DFT results

formula	space group	system	theory	remark	result	observed
cubic perovskite rubidium magnesium trifluoride	Pm-3m, no. 221	-	r2SCAN meta-GGA	-	density 4.14 g/cm³; energy above competing phases -17 meV/atom; cohesive energy 4.56 eV/atom	-
SrAu2Si2	I4/mmm, no. 139	-	PBEsol with the coupling to phonons	-	Sommerfeld coefficient γ 5.22 mJ/(mol K²)	-
HfNbCN	P3m1, no. 156	-	r2SCAN meta-GGA	-	density of states within about 0.2 eV of the Fermi level 0.149 states/eV per atom	-
KInO2	I-42d	-	r2SCAN meta-GGA	-	formation energy -1.71 eV per atom	-
CsAu	Pm-3m	+1% biaxial strain in the (001) plane	DFT (PBEsol)	-	density 7.605 g/cm³; mean distance to the nearest neighbour 3.604 Å; shortest distance from Cs to its first shell of neighbours 3.604 Å; longest distance from Cs to its first shell of neighbours 3.604 Å; strain normal to the (001) plane -1.049 %	unstrained CsAu (CsCl type, Pm-3m): density = 7.065 g/cm³
rhombohedral germanium monotelluride	-	pressure: 3 GPa	SCAN	-	computed smallest direct gap 0.241 eV	-
trigonal potassium fluorogermanate	-	-	HSE06, on the structure from r2SCAN+rVV10, of the electrons alone, at long wavelengths	-	refractive index in HSE06 1.420; birefringence in HSE06 0.011	refractive index = 1.383 (single crystal, at 589 nm, in the basal plane)
wurtzite InAs	P63mc	-	DFT (PBEsol)	-	volume 28.2 Å³ per atom	InAs (F-43m): volume = 27.79 Å³/atom (diffraction)
Ca3Co(CN)3	P6_3/m, no. 176	temperature: 300	r2SCAN meta-GGA	-	free path beyond which half of the heat is carried at 300 K by the Boltzmann equation in r2SCAN 9.8 nm	-
ordered GaSe0.5S0.5	P3m1, no. 156	2D sheet, 1-layer slab	r2SCAN+D3(BJ)	-	electron effective mass 0.46 electron masses	-
SiS2	P21/c	-	HSE06+D3	-	formation energy -0.75 eV per atom	SiS2 (Ibam): formation enthalpy = -250 kJ/mol (298 K, thermochemical tables)
LuAuGe	P63mc	at 8 GPa	DFT (PBEsol)	-	Drude plasma energy (mean over directions) 1.953 eV; Drude plasma energy (in the basal plane) 2.139 eV; Drude plasma energy (along c) 1.512 eV; resistivity times mean free path, ρλ (mean over directions) 66.12 10⁻¹⁶ Ω m²; resistivity times mean free path, ρλ (in the basal plane) 58.75 10⁻¹⁶ Ω m²; resistivity times mean free path, ρλ (along c) 88.28 10⁻¹⁶ Ω m²	-
CaRhSi3	I4mm, no. 107	-	r2SCAN meta-GGA	-	formation energy -0.64 eV per atom	-
ZrBrCl	P-3m1, no. 164	temperature: 300	r2SCAN+rVV10	-	lattice thermal conductivity in r2SCAN with dispersion forces at 300 K in the best direction 25.4 W/(m K); mean lattice thermal conductivity with one isotope of each element at 300 K by the Boltzmann equation in r2SCAN 18.22 W/(m K); mean width of the phonons, as a share of their frequency, at 300 K by the Boltzmann equation in r2SCAN 0.5 %; free path beyond which half of the heat is carried at 300 K by the Boltzmann equation in r2SCAN 56.9 nm	-
PdI2Br	C2, no. 5	-	r2SCAN meta-GGA	-	volume 32.4 Å³ per atom	-
hexagonal gallium(III) nitride	-	ε_[0001] = -3%, uniaxial	GW (G₀W₀@PBE)	-	computed smallest direct gap 3.178 eV	unstrained GaN (P63mc): band gap = 3.4 eV (bulk)
Sc2InN3	I4/mmm, no. 139	-	TPSS	doubtful: it includes the strain energy of another functional's geometry	formation energy -1.23 eV per atom	-
YRu3B2	P6/mmm, no. 191	-	DFT-LDA	-	volume 12.6 Å³ per atom	volume = 13.13 Å³/atom (diffraction)
Al2BP3	I-4m2, no. 119	-	DFT (PBEsol)	-	lowest optical phonon at the zone centre (negative if imaginary) 117.8 cm⁻¹; mean lattice thermal conductivity at 300 K 44.57 W/(m K); lattice thermal conductivity across the c axis at 300 K 49.44 W/(m K); mean lattice thermal conductivity at 300 K with a single isotope of each element 44.89 W/(m K)	-
B8Se12S3I6	P2_1/m, no. 11	-	r2SCAN meta-GGA	-	formation energy -0.17 eV per atom	-
L11 PtCu	R-3m, no. 166	-	DFT-LDA	-	lowest optical phonon at the zone centre (negative if imaginary) 116.5 cm⁻¹	-
zinc blende aluminium phosphide	-	pressure: 4 GPa	DFT (PBEsol)	-	hole mass (harmonic mean over directions) 0.351 m_e; shear modulus (Hill average) 45.53 GPa; Young's modulus (Hill average) 119.0 GPa; elastic constant C11 142.7 GPa; elastic constant C12 83.06 GPa	-
RbBiO3	Pmmm, no. 47	-	r2SCAN+rVV10	-	density 7.14 g/cm³; cohesive energy 3.63 eV/atom	-
rock-salt NbC	Fm-3m	+3% biaxial strain in the (001) plane	DFT (PBE)	-	resistivity times mean free path, ρλ (in the basal plane) 7.515 10⁻¹⁶ Ω m²; resistivity times mean free path, ρλ (along c) 7.198 10⁻¹⁶ Ω m²; energy relative to the unstrained cell 41.81 meV/atom; mean in-plane stress, positive in tension 18.59 GPa	-